First-principles data

crystal & symmetry & system & measured & method & result \\
\hline
CaLaTc4Si4 & P4/mmm & - & - & PBEsol, harmonic, at constant volume & vibrational heat capacity at 298 K from PBEsol harmonic phonon calculations 222 J/(mol K) \\
LiYbSb & Pnma & - & - & r2SCAN, harmonic & S_vib(298 K, r2SCAN) 112.5 J/(mol K); r2SCAN minimum phonon frequency ω_min over cell-doubling modes (< 0 if imaginary) 37 cm^-1; highest optical phonon frequency at the Gamma point calculated with r2SCAN without LO/TO splitting 369 cm^-1; avg. phonon freq. (DFT, r2SCAN) 167 cm^-1; zero-point energy (ZPE) calculated with r2SCAN 31.1 meV/atom; wavenumber of the largest imaginary mode at the r²SCAN level (written as negative, 0 if absent) 0 cm^-1 \\
rock-salt InTe & - & - & InTe (I4/mcm): heat capacity 50.68 J/(mol K) (298.15 K, adiabatic calorimetry), standard entropy 105.7 J/(mol K) (298 K) & GGA-PBEsol & linear CTE α_avg (300 K) 19.93 10⁻⁶/K; Grüneisen γ(300 K) 2.053; heat capacity at room temperature under constant pressure 51.62 J/(mol K); entropy (298.15 K) 99.88 J/(mol K) \\
NbTeSe & Pmma & - & - & PET-OMat, harmonic (on a structure that the potential relaxed and DFT didn't) & edge ratio ν_high/ν_low of the lowest-lying vibrational band gap predicted by an ML potential (1 for a gapless spectrum) 1; vibrational zero-point energy calculated with a machine learning force field 26.7 meV/atom; vibrational entropy at 298 K from a machine-learning potential 113.1 J/(mol K); constant-volume heat capacity C_V at 298 K (MLIP, harmonic approximation) 71.4 J/(mol K) \\
ScMgPd & P-62m & - & - & a learned potential, harmonic, on a structure that the potential relaxed and DFT didn't & edge ratio ν_high/ν_low of the lowest-lying vibrational band gap predicted by an ML potential (1 for a gapless spectrum) 1.23; vibrational zero-point energy calculated with a machine learning force field 30.7 meV/atom; vibrational entropy at 298 K from a machine-learning potential 104.1 J/(mol K) \\
Hf3Ge & Pm-3n & - & - & GGA-PBEsol & lowest q = 0 optical phonon frequency ν_opt (minus sign if imaginary) 74.52 cm^-1; linear CTE α_avg (300 K) 10.12 10⁻⁶/K; Grüneisen γ(300 K) 1.751; heat capacity at room temperature under constant pressure 101.80 J/(mol K); entropy (298.15 K) 171.80 J/(mol K) \\
LaNiGe & P63/mmc & - & - & PBEsol, harmonic & ω_upper/ω_lower for the first phonon band gap (PBEsol, 1 if none) 1.04; harmonic ZPVE at the GGA-PBEsol level 24.4 meV/atom; vibrational entropy at 298 K (PBEsol) 118.5 J/(mol K) \\
Cs2PdC2 & P-3m1 & - & - & PET-OMAD-S (machine-learned potential) & entropy (298.15 K) 205.80 J/(mol K) \\
DyCd2In & P4/mmm & - & - & PBEsol, quasi-harmonic to first order, at constant pressure, with the electrons' part, if any & constant-pressure heat capacity at room temperature calculated with PBEsol 102.8 J/(mol K) \\
Zr3Ge2 & P4/mbm & element: Ge & - & PBEsol, harmonic, at constant volume & vibrational heat capacity at 298 K from PBEsol harmonic phonon calculations 117.0 J/(mol K) \\
Zr5Pd3H & P6_3/mcm & - & - & a learned potential, quasi-harmonic to first order, at constant pressure, on a structure that the potential relaxed and DFT didn't & MLIP-predicted specific heat at constant pressure at room temperature 213.3 J/(mol K) \\
Pb & Fm-3m & - & linear thermal expansion coefficient 29.4 10⁻⁶/K (fcc, room temperature or 0-100 C mean), Grüneisen parameter 2.73 (298 K, from thermal expansion data), heat capacity 6.41 cal/(mol K) (298 K), standard entropy 15.5 cal/(mol K) (298 K, heat capacity integration) & GGA-PBEsol & linear CTE α_avg (300 K) 23.66 10⁻⁶/K; Grüneisen γ(300 K) 2.388; heat capacity at room temperature under constant pressure 26.46 J/(mol K); entropy (298.15 K) 62.20 J/(mol K) \\
BaCu2S2 & I4/mmm & - & - & r2SCAN, quasi-harmonic to first order, at constant pressure, with the electrons' part, if any & C_p(300 K) from r2SCAN 125.5 J/(mol K) \\
hexagonal Li3Sb & - & - & - & GGA-PBEsol & entropy (298.15 K) 111.08 J/(mol K) \\
wurtzite BeS & - & - & BeS (F-43m): standard entropy 8.4 cal/(mol K) (298 K) & GGA-PBEsol & entropy (298.15 K) 30.46 J/(mol K) \\
MoFe2B2 & Pmc21 & - & - & a learned potential, quasi-harmonic to first order, at constant pressure, on a structure that the potential relaxed and DFT didn't & MLIP-predicted specific heat at constant pressure at room temperature 98.5 J/(mol K) \\
ZrSnS3 & Pnma & - & - & self-consistent phonons (a learned potential corrected by r2SCAN+rVV10, on DFT's structure as the potential relaxed it when warm) & SCPH stabilisation temperature with a machine-learned force field corrected to the r2SCAN level 0.0 K; lowest cell-doubling ω_static (SCPH, 300 K, r2SCAN-corrected MLP) 22 cm^-1; static SCPH frequency of the lowest zone-center optical mode at room temperature using an r2SCAN-corrected MLIP 32 cm^-1; lowest static phonon frequency in the supercell at room temperature (SCPH, r2SCAN-corrected potential) 22 cm^-1; SCPH phonon entropy S_ph(300 K) from an ML potential with an r²SCAN correction 162.0 J/(mol K); vibrational free energy F_vib at room temperature (SCPH, r²SCAN-corrected ML potential) -16.8 meV/atom \\
IrSnAs & F-43m & element: Sn & - & PBEsol, harmonic & ω_upper/ω_lower for the first phonon band gap (PBEsol, 1 if none) 1.04; harmonic ZPVE at the GGA-PBEsol level 24.2 meV/atom; vibrational entropy at 298 K (PBEsol) 118.5 J/(mol K); vibrational heat capacity at 298 K from PBEsol harmonic phonon calculations 72.0 J/(mol K); PBEsol tin phonon band center 143 cm^-1; PBEsol rms displacement of Sn along one axis at 298 K 0.090 Å \\
wurtzite ZnSe & P6_3mc & - & ZnSe (F-43m): linear thermal expansion coefficient 7.7 10⁻⁶/K, linear thermal expansion coefficient 7.6 10⁻⁶/K (300 K); ZnSe (cubic, F-43m): linear thermal expansion coefficient 7 10⁻⁶/K; ZnSe (sphalerite, F-43m): heat capacity 49 J/(mol K); ZnSe (zincblende, F-43m): Grüneisen parameter 0 (low-temperature limit, from thermal expansion) & GGA-PBEsol & lowest q = 0 optical phonon frequency ν_opt (minus sign if imaginary) 53.26 cm^-1; linear CTE α_avg (300 K) 7.178 10⁻⁶/K; CTE perpendicular to c at room temperature 7.373 10⁻⁶/K; linear thermal expansion coefficient parallel to the c axis at room temperature 6.788 10⁻⁶/K; Grüneisen γ(300 K) 0.798; heat capacity at room temperature under constant pressure 47.54 J/(mol K) \\
Cs2TlIrBr6 & Fm-3m & element: Cs & - & PBEsol, harmonic & ω_upper/ω_lower for the first phonon band gap (PBEsol, 1 if none) 1.11; harmonic ZPVE at the GGA-PBEsol level 15.8 meV/atom; vibrational entropy at 298 K (PBEsol) 555 J/(mol K); PBEsol cesium phonon band center 36 cm^-1; average force constant of the Cs atoms from DFT-PBEsol 11 N/m; PBEsol rms displacement of Cs along one axis at 0 K 0.0618 Å \\
rock-salt ScP & - & - & - & PBEsol, quasi-harmonic to first order, at constant pressure & constant-pressure heat capacity at room temperature calculated with PBEsol 44.8 J/(mol K) \\
Al3BN4 & P-43m & - & - & PET-OMAD-S (machine-learned potential) & linear CTE α_avg (300 K) 3.446 10⁻⁶/K; Grüneisen γ(300 K) 0.905; heat capacity at room temperature under constant pressure 114.48 J/(mol K); entropy (298.15 K) 70.792 J/(mol K) \\
Ta2MoH2 & Imm2 & element: H & - & PBEsol, harmonic, at constant volume & vibrational heat capacity at 298 K from PBEsol harmonic phonon calculations 75.5 J/(mol K) \\
Al2PAs & P3m1 & - & - & PET-OMAD-S (machine-learned potential) & entropy (298.15 K) 100.68 J/(mol K) \\
HoCoPd8 & P4/m & - & - & a learned potential, quasi-harmonic to first order, at constant pressure, on a structure that the potential relaxed and DFT didn't & MLIP-predicted specific heat at constant pressure at room temperature 246 J/(mol K) \\
CsRbI2 & P4/mmm & - & - & DFT-LDA & linear CTE α_avg (300 K) 29.77 10⁻⁶/K; Grüneisen γ(300 K) 1.459; heat capacity at room temperature under constant pressure 102.92 J/(mol K); entropy (298.15 K) 236.88 J/(mol K) \\
HfIrAl & Pnma & - & - & PBEsol, quasi-harmonic to first order, at constant pressure & constant-pressure heat capacity at room temperature calculated with PBEsol 71.1 J/(mol K) \\
NaCo2As2 & I4/mmm & element: Na & - & PET-OMat, harmonic, at constant volume, on a structure that the potential relaxed and DFT didn't & constant-volume heat capacity C_V at 298 K (MLIP, harmonic approximation) 115.5 J/(mol K) \\
AlBAs2 & P-4m2 & - & - & GGA-PBE & linear CTE α_avg (300 K) 5.539 10⁻⁶/K; Grüneisen γ(300 K) 0.798; heat capacity at room temperature under constant pressure 82.60 J/(mol K); entropy (298.15 K) 90.80 J/(mol K) \\
Tl3AsSe3 & R3m & - & - & a learned potential, harmonic, on a structure that the potential relaxed and DFT didn't & edge ratio ν_high/ν_low of the lowest-lying vibrational band gap predicted by an ML potential (1 for a gapless spectrum) 1.2; vibrational zero-point energy calculated with a machine learning force field 17.0 meV/atom; vibrational entropy at 298 K from a machine-learning potential 370.3 J/(mol K) \\
B2 HfRu & Pm-3m & - & - & PET-OMAD-S (machine-learned potential) & linear CTE α_avg (300 K) 6.723 10⁻⁶/K; Grüneisen γ(300 K) 1.656; heat capacity at room temperature under constant pressure 47.98 J/(mol K); entropy (298.15 K) 68.00 J/(mol K) \\
BaUWO7 & Cmcm & - & - & r2SCAN+rVV10, harmonic & upper-to-lower edge frequency ratio of the lowest phonon band gap (r2SCAN, 1 if no gap) 1.06; zero-point energy (ZPE) calculated with r2SCAN 62.3 meV/atom; S_vib(298 K, r2SCAN) 232 J/(mol K) \\